r2SCAN with HSE06 band edges gives Mg vacancy in La2MgPtO6 (space group P21/c) (remark: further charges may be stable) a N_unpaired (q = -1) of 1 and a N_unpaired (q = -2) of 0.00. r2SCAN predicts that Cd2Ge2AsP3 (space group C2) (at 300 K) has an a-axis lattice thermal conductivity of 10 W m⁻¹ K⁻¹, a phonon thermal conductivity along b of 9.8 W m⁻¹ K⁻¹ and a κL,c of 11 W m⁻¹ K⁻¹. r2SCAN shifted to the HSE06 gap gives K2NiS2 (space group Immm) an index of refraction along a at a wavelength of 589 nm of 2.53, a nb(589 nm) of 2.18 and a real part of the refractive index for E ∥ c at 589 nm of 1.92. r2SCAN predicts that Ti4CrC4 (space group I4/m) has a theoretical density of 4.90 g/cm³, an E_hull (compound itself excluded from the hull) of 81 meV atom⁻¹, a cohesive energy of the solid of 6.64 eV/atom and a density of states at the Fermi level of 0.25 per eV per atom. HSE06 with spin–orbit coupling predicts that holes in the valence band of NaMgBO3 (space group C2/c) has a peak τ-scaled power factor σS²/τ at 300 K of 12 ×10¹⁰ W/(m K² s), a peak τ-scaled power factor σS²/τ at 600 K of 32 ×10¹⁰ W/(m K² s) and a peak τ-scaled power factor σS²/τ at 900 K of 48 ×10¹⁰ W/(m K² s). r2SCAN gives VNiP2 (space group Pnma) a volume per atom of 12.2 Å^3/atom. AM05 gives Cs3RbPb4I12 (space group Pm) a hole conductivity effective mass (directional harmonic mean) of 0.808 m₀. r2SCAN+U+rVV10 predicts that MnGe3Cl8 (space group P1) has a heat of formation of -1.03 eV/atom. HSE06 with spin–orbit coupling predicts that free carriers (electrons) in cuprous oxide (space group P21/m) has a Seebeck coefficient (1e+18 cm⁻³ doping, 600 K) of -306 μV K⁻¹, a Seebeck coefficient (1e+19 cm⁻³ doping, 600 K) of -174 μV K⁻¹ and a Seebeck coefficient (1e+20 cm⁻³ doping, 600 K) of -67 μV K⁻¹. r2SCAN+rVV10 gives Ag3Sn(021) on top of NbAs2(001) a shortest distance across the interface of 2.62 Å and a work function difference (Ag3Sn minus NbAs2) of 0.367 eV. r2SCAN+U gives CrRuF6 (space group R-3) a hole effective mass mh* in the (001) plane of 9.6 m₀ and a c-axis hole mass mh,c of 4.4 m₀. HSE06 gives SrMn2Cl6 (space group P-31m) a Debye temperature derived from elastic moduli of 244.6 K. r2SCAN predicts that vanadium incorporated on the manganese sublattice in hexagonal MnCoGe (1 in 12) has a ΔE_sub of -0.07 eV. r2SCAN predicts that YbPtIn4 (space group Cmcm) has an elastic stiffness C11 of 112 GPa, an elastic stiffness C12 of 38.6 GPa, an elastic stiffness C13 of 66.8 GPa, an elastic stiffness C22 of 144 GPa, an elastic stiffness C23 of 50.3 GPa and an elastic stiffness C33 of 85.1 GPa. r2SCAN gives CuAuAl (space group I4mm) a shear modulus of 40.1 GPa, a Young's modulus E of 110 GPa, a Poisson's ratio ν of 0.38, a theoretical density of 11.1 g/cm³, a bulk modulus of 147 GPa and an A^U of 4.9. r2SCAN gives Sn3SbF9 (space group Pbcm) an energy above hull (E_hull) of 2 meV atom⁻¹, a cohesive energy of the solid of 3.99 eV/atom, a theoretical density of 4.75 g/cm³ and a ΔEf with SOC of -2.420 eV/atom. r2SCAN and r2SCAN+rVV10 gives Na4SnSe4 (space group P-421c) a high-frequency relative permittivity of 4.45, a lattice contribution to the permittivity ε_latt of 3.80, an optical refractive index of 2.11, an optical birefringence of 0.019, a below-bandgap Fresnel reflectance of 0.127 and a clamped-ion polarisability of 30.3 Å³ per formula unit. r2SCAN+rVV10 predicts that tungsten tetrafluoride (space group I4/mmm) has a theoretical density of 7.042 g/cm³, a ⟨dNN⟩ of 1.925 Å, a cell length a of 3.998 Å, a lattice constant c of 7.666 Å and a mean W-site bond distance (CN = 6) of 1.958 Å. r2SCAN predicts that Mg32MnRh31Si32 (space group Cm) has a heat of formation of -0.73 eV/atom. PET-OMat-S (machine-learned potential) predicts that KAgHfS3 (space group Cmcm) has a volume per atom of 23.3 Å^3/atom. BLYP predicts that chromium gallium carbide (space group P63/mmc) has an incompressibility of 138 GPa. When it is measured, the bulk modulus is 188 GPa (powder, synchrotron XRD in a diamond anvil cell to 50 GPa). r2SCAN with HSE06 band edges gives N on Te's site in Cu2Al2TeSe3 (space group C2) (in the growth that favours it most) a formation energy E_f of the defect with charge 0 for a Fermi level at the top of the valence band of 3.08 eV and a formation energy E_f of the defect with charge -1 for a Fermi level at the top of the valence band of 3.16 eV. r2SCAN gives Rh3PdGe2 (space group Pmc21) an electric field gradient (EFG) Vzz at palladium nuclei of -2.08 ×10²¹ V/m², a quadrupole asymmetry parameter for palladium of 0.67, a Pd quadrupolar coupling magnitude of 33.3 MHz and a highest zero-field quadrupole resonance frequency of the Pd nuclei of 9.30 MHz. r2SCAN+rVV10 gives U2H2IBr3 (space group P3m1) an E(VB) − E(VB−1) in the spin channel of the valence-band maximum of 0.01 eV. r2SCAN+U predicts that SrTi2O5 (space group Cmcm) has a shear modulus of 58 GPa and a Young's modulus E of 155 GPa. r2SCAN with HSE06 band edges predicts that a magnesium antisite on the strontium site in SrMg3SiN4 (space group I41/a) has a N_unpaired (q = 0) of 0.00 and a N_unpaired (q = -1) of 1. r2SCAN predicts that a (001)-oriented surface of ScAlGe (space group Cmcm) (terminated by half a plane of Al over ScGe) has a WF of 4.13 eV. r2SCAN gives Sr6Ca5Mg (space group Immm) an average QTAIM atomic volume of Sr of 33.2 Å3, an average QTAIM atomic volume of Ca of 60.1 Å3 and an average QTAIM atomic volume of Mg of 69.9 Å3. DD-RSH-CAM gives gold incorporated on the zinc sublattice in indium gallium zinc oxide (space group R3m) (remark: further charges may be stable) an E_ZPL (hole capture, initial charge 0) of 2.68 eV, a reorganization energy for hole capture by the q = 0 defect of 1.26 eV, an average phonon energy for hole capture in charge state 0 of 54 meV, a crossing-point barrier for nonradiative multiphonon hole capture by the center in charge state 0 of 0.40 eV, a photoluminescence peak energy for radiative recombination of a valence-band hole with the defect in charge state 0 of 1.42 eV and a PL band width W(300 K) for hole capture by the 0 state of 0.70 eV. phonons at Γ and the response to a field (r2SCAN) gives ZnSb2 (space group P21/c) (temperature: 600, bands: hse06, carriers: electrons, doping: 19) a static relative permittivity supplied to AMSET of 15.0 and an effective polar optical phonon energy ħω_po of 17 meV. r2SCAN+rVV10 gives KC4O3SF9 (space group P-1) an electron effective mass of 2.80 m₀. vdW-DF-cx predicts that Y2InTe4 (space group P3m1) has a heat of formation of -1.01 eV/atom.